{"compound": "silver selenate (Ag₂SeO₄)", "space_group": "Fddd", "method": "r2SCAN with spin–orbit coupling", "remark": "The undoped crystal's own electrons and holes change the coefficient by 10 μV/K or more up to 10¹⁸ per cm³ at 600 K and up to 10¹⁹ at 900 K, and the second set's often at heavier doping and lower temperature too. Those values, of which some even have their sign reversed, hang on the gap, and on giving electrons and holes the same relaxation time. r2SCAN usually makes a gap too narrow. HSE06 gives these bands a gap of 2.16 eV", "intrinsic carrier concentration at 600 K [per cm³]": 3.6e+16, "intrinsic carrier concentration at 900 K [per cm³]": 1.1e+18}
{"compound": "barium lanthanum sulfide (Ba₉La₂S₁₂)", "space_group": "C2/m", "method": "r2SCAN+rVV10", "electron effective mass along the b axis [m_0]": 0.52, "electron mass 3° off the a-axis [m_0]": 0.53, "effective mass of electrons at an angle of 3° to the normal of the ab plane [m_0]": 0.60}
{"compound": "a-Si₀.₈₇Al₀.₀₇Ca₀.₀₆O₀.₃₃₁N₁.₀₄₉", "method": "r2SCAN+rVV10", "remark": "a learned potential made the glass", "mass density (ρ) [g/cc]": 2.951, "E [GPa]": 200.036, "average cation coordination": 4.131, "bond length (mean) [Å]": 1.799, "energy of formation from the elements [eV atom⁻¹]": -1.514}
{"compound": "Ca₄Sb₂O(001) covered by Nb₃Te(100)", "method": "r2SCAN+rVV10", "remark": "this method failed a lab check: work of separation", "work per unit area to separate the interface into two free surfaces [J/m^2]": 1.37}
{"compound": "cobalt zirconium selenide (Co₂ZrSe₃)", "space_group": "P2₁/m", "method": "r2SCAN+rVV10", "remark": "the magnetic order is undecided", "total magnetic moment per atom [μB/atom]": 0.57}
{"compound": "plutonium hafnium oxide (Pu₃HfO₇)", "space_group": "Cmcm", "method": "r2SCAN+U", "E above hull [meV/atom]": 11, "calculated density [g/cc]": 10.81}
{"compound": "mercury antimonide (HgSb₂)", "space_group": "P3̄m1", "method": "r²SCAN", "density of electronic states g(E) within roughly 0.2 eV on either side of the Fermi level [states/eV per atom]": 0.310, "average Fermi velocity [10⁵ m/s]": 8.288}
{"compound": "CaZnF₄(112) covered by TaO₂(100)", "method": "r2SCAN+rVV10", "remark": "this method failed a lab check: work of separation", "work per unit area to separate the interface into two free surfaces [J/m^2]": 1.52}
{"compound": "wurtzite ZnO", "space_group": "P63mc", "method": "BLYP", "volume [Å³/atom]": 12.7, "experiment": "volume 11.80 Å³/atom (diffraction)"}
{"compound": "K2HoWO4(PO4)", "space_group": "Ibca", "method": "r²SCAN", "remark": "4f levels left out", "theoretical minimum direct band gap [eV]": 5.06, "theoretical Eg (with SOC) [eV]": 5.01, "theoretical minimum direct band gap with spin-orbit coupling [eV]": 5.01}
{"compound": "CaMoSiO5", "space_group": "C2/c", "method": "r2SCAN+U", "E above hull [meV/atom]": 18, "calculated density [g/cc]": 4.17}
{"compound": "copper antimony disulfide (CuSbS₂)", "space_group": "C2/c", "method": "r²SCAN", "single-crystal elastic constant C46 [GPa]": 0.4}
{"compound": "copper silicide (Cu₅Si₂)", "space_group": "Cmcm", "method": "r²SCAN", "L* value": 86, "a*": 9, "b*": 19, "C* value in CIELAB color space": 21}
{"compound": "bismuth(III) telluride (Bi₂Te₃)", "space_group": "Fmm2", "method": "r2SCAN+rVV10 shifted to the HSE06 gap", "theoretical onset energy in excess of the band gap Eg [eV]": 0.48, "direct optical absorption onset E_onset at 10 μm⁻¹ [eV]": 1.63, "optical absorption coefficient for vertical transitions at a wavelength of 589 nm [per μm]": 54, "ideal PCE at 0.5 μm absorber thickness (direct transitions only) [%]": 19.2}
{"compound": "Hf3Ir2PdAl3", "space_group": "P-62m", "method": "r²SCAN", "average interband ε₂ between 800 and 2500 nm": 23}
{"compound": "molybdenum cobalt boride (Mo₂CoB₂)", "space_group": "Immm", "method": "r²SCAN", "elastic compliance S11 at 0 K [1/TPa]": 2.42, "elastic compliance S22 at 0 K [1/TPa]": 2.07, "elastic compliance S33 at 0 K [1/TPa]": 2.14, "elastic compliance S12 at 0 K [1/TPa]": -0.70, "elastic compliance S13 at 0 K [1/TPa]": -0.75, "elastic compliance S23 at 0 K [1/TPa]": -0.30}
{"compound": "As_Si substitutional impurity at the NiSi(010)∥Si(001) interface", "system": "impurity sheet density 1.69×10¹⁴ cm⁻²", "method": "HSE", "remark": "a nearly equal site gives another shift; an idealized interface; the same calculation in r2SCAN failed its lab check", "impurity energy at the interface relative to the Si interior [eV]": -0.65, "dopant energy at the interface relative to that in bulk NiSi [eV]": -0.81, "partition energy in NiSi relative to Si [eV]": 0.15, "ΔφBn, doped minus clean interface [eV]": -0.21}
{"compound": "tungsten titanium carbide (WTiC₂)", "space_group": "P31m", "system": "Nb-for-Ti substitution (Nb_Ti) (3-fold site), site fraction 1/9", "method": "r²SCAN", "substitutional energy [eV]": -0.05}
{"compound": "Sn₃Pb₃Se₂Te₄", "space_group": "C2/m", "method": "SevenNet-0 (machine-learned potential)", "remark": "without LO-TO splitting", "maximum zone-center phonon frequency (no LO-TO splitting) [1/cm]": 121}
{"compound": "K2NpF6", "space_group": "Immm", "method": "r²SCAN", "E above hull [meV/atom]": 0.0, "cohesive energy per atom [eV atom⁻¹]": 4.92, "calculated density [g/cc]": 4.68, "formation energy with SOC [eV atom⁻¹]": -3.659}
{"compound": "CH₃N₃O₂Se", "space_group": "P1̄", "method": "PET-MAD-S 1.6+D3(BJ) (machine-learned potential)", "volume [Å³/atom]": 11.7}
{"compound": "SrMgGe", "space_group": "P4/nmm", "system": "at 300 K", "method": "r²SCAN", "lattice component of thermal conductivity (κl) [W/mK]": 4.6, "lattice thermal conductivity κ_pure of isotopically pure material [W/mK]": 4.8, "lattice thermal conductivity at a grain size of 100 nm [W/mK]": 3.5, "thermal diffusivity due to phonons [mm²/s]": 3.1, "volumetric specific heat at constant volume [MJ/(m³ K)]": 1.50, "anharmonic phonon line width in % of frequency (heat-capacity-weighted average)": 1.3}
{"compound": "AuAgIn intermetallic", "space_group": "I4mm", "system": "neutral In vacancy defect (Vac_In), 27-atom cell, μi = μi(pure element)", "method": "HSE", "remark": "doubtful: it includes the strain energy of another functional's geometry", "E_f [eV]": 0.76}
{"compound": "Am₃AsSe₂", "space_group": "Immm", "method": "r2SCAN+rVV10", "Am-projected spin moment magnitude from a calculation with spin-orbit coupling [μB]": 6.11, "As-projected spin moment magnitude from a calculation with spin-orbit coupling [μB]": 0.17, "total spin moment M_spin with spin–orbit coupling (SOC) [μB per formula unit]": 19.55}